DFT results

Compound	Space group	System	Method	Calculated band gap [eV]	experiment
ordered In0.25Ga0.75Sb	P3m1	-	HSE12	0.52	In0.25Ga0.75Sb (alloy, F-43m): band gap = 0.5 eV (polycrystal, 300 K, electrical and optical)
Cd2Se3Zn(11-20) surface	P3m1	6.3 Å thick film	HISS	2.83	bulk Cd2Se3Zn (alloy, P63mc): band gap = 1.99 eV (295 K, photoluminescence)